Simulation summary

Crystal & Symmetry & System & Method & Remark & Result & experimental value \\
\hline
LaRu$_{2}$/AlGaN$_{2}$(000-1) metal-semiconductor junction & - & - & r²SCAN & - & interfacial energy 0.17 J m-2 & - \\
V/β-Ga$_{2}$O$_{3}$(010) metal-semiconductor junction & - & - & r2SCAN with HSE06 band edges & this method failed its lab check & n-type barrier height 0.14 eV; p-type barrier height 4.04 eV & - \\
Cd2SnSiAs4 & I-4 & holes & r2SCAN + SOC & The undoped crystal's own electrons and holes change the coefficient by 10 μV/K or more up to 10¹⁸ per cm³ at 600 K and up to 10¹⁹ at 900 K, and the second set's often at heavier doping and lower temperature too. Those values hang on the gap, and on giving electrons and holes the same relaxation time. r2SCAN usually makes a gap too narrow. HSE06 gives these bands a gap of 0.89 eV & max. power factor/τ (T = 300 K) 9.8 ×10¹⁰ W/(m K² s); max. power factor/τ (T = 600 K) 33 ×10¹⁰ W/(m K² s); max. power factor/τ (T = 900 K) 56 ×10¹⁰ W/(m K² s) & - \\
tetragonal La$_{2}$Zn$_{2}$SbAsO$_{2}$ & P4mm & 300 K & r²SCAN & - & frequency at 50% cumulative lattice thermal conductivity 51 cm^-1; frequency at 90% cumulative lattice thermal conductivity 314 cm^-1 & - \\
Mg2In2SeS4 & P-3m1 & at 300 K & r2SCAN+rVV10 & - & phonon thermal conductivity (κ$_{ph}$) 6.5 W/(m·K); isotopically pure lattice thermal conductivity 6.6 W/(m·K); polycrystalline lattice thermal conductivity (100 nm grain size) 4.3 W/(m·K); lattice thermal diffusivity 4.0 mm²/s; constant-volume heat capacity 1.65 MJ/(m³ K); heat-capacity-weighted anharmonic linewidth-to-frequency ratio in percent 2.3 & - \\
tetragonal AgIn$_{5}$Se$_{4}$S$_{4}$ & P-42m & - & r2SCAN+rVV10 & - & rms displacement of Ag along c at 298 K 0.187 Å; Ag RMS displacement ⊥ c at 298 K 0.185 Å; rms displacement of In along c at 298 K 0.129 Å; In RMS displacement ⊥ c at 298 K 0.118 Å; rms displacement of Se along c at 298 K 0.124 Å; Se RMS displacement ⊥ c at 298 K 0.135 Å & - \\
CeFe2Ga3 & P6/mmm & - & r2SCAN+SOC & doubtful & net magnetization 0.02 μ_B/atom & - \\
Rb2Sb4S7 & P21/c & - & r2SCAN+rVV10 & - & cell volume per atom 28.1 Å3/atom & volume = 28.39 Å³/atom (diffraction) \\
amorphous TiO2 & - & Tl on Ti's site, mean over sites & HSE06 & this method missed its lab check; a learned potential made the glass & 0 → -1 charge transition level above the valence band top, atoms fixed in the relaxed structure of charge state 0 2.68 eV; vertical CTL (0 → -1) depth from the CBM 1.56 eV; -2 → -1 charge transition level above the valence band top, atoms fixed in the relaxed structure of charge state -2 1.92 eV; vertical CTL (-2 → -1) depth from the CBM 2.32 eV; -2 → -3 charge transition level above the valence band top, atoms fixed in the relaxed structure of charge state -2 3.66 eV; vertical CTL (-2 → -3) depth from the CBM 0.58 eV & - \\
amorphous Zr57Ta27Al16 oxide & - & - & r2SCAN+rVV10 & a learned potential made the glass & high-frequency dielectric constant 4.45; static relative permittivity 20.7 & - \\
orthorhombic Ca$_{2}$GeS$_{3}$ & Immm & - & r²SCAN & - & formation energy -1.65 eV/atom & - \\
a-Y$_{0.9}$Nb$_{0.1}$O$_{0.97}$N$_{0.42}$/GaN interface & - & - & r2SCAN with hybrid band edges & a learned potential made the glass & valence band offset (barrier for holes) -0.247 eV & - \\
orthorhombic AgScSnSe$_{4}$ & Imma & - & r2SCAN+rVV10 & - & density of states at the Fermi energy including spin-orbit interaction 0.015 per eV per atom & - \\
Li5CuAl2 & R-3m & - & r²SCAN & - & cell volume per atom 15.3 Å3/atom & - \\
RbTl2U3Se8 & Cm & - & r2SCAN+rVV10 & - & cell volume per atom 34.0 Å3/atom & - \\
cubic CoRh$_{2}$O$_{4}$ (cobalt rhodite) & Fd-3m & - & r2SCAN+U & - & formation energy -1.11 eV/atom & - \\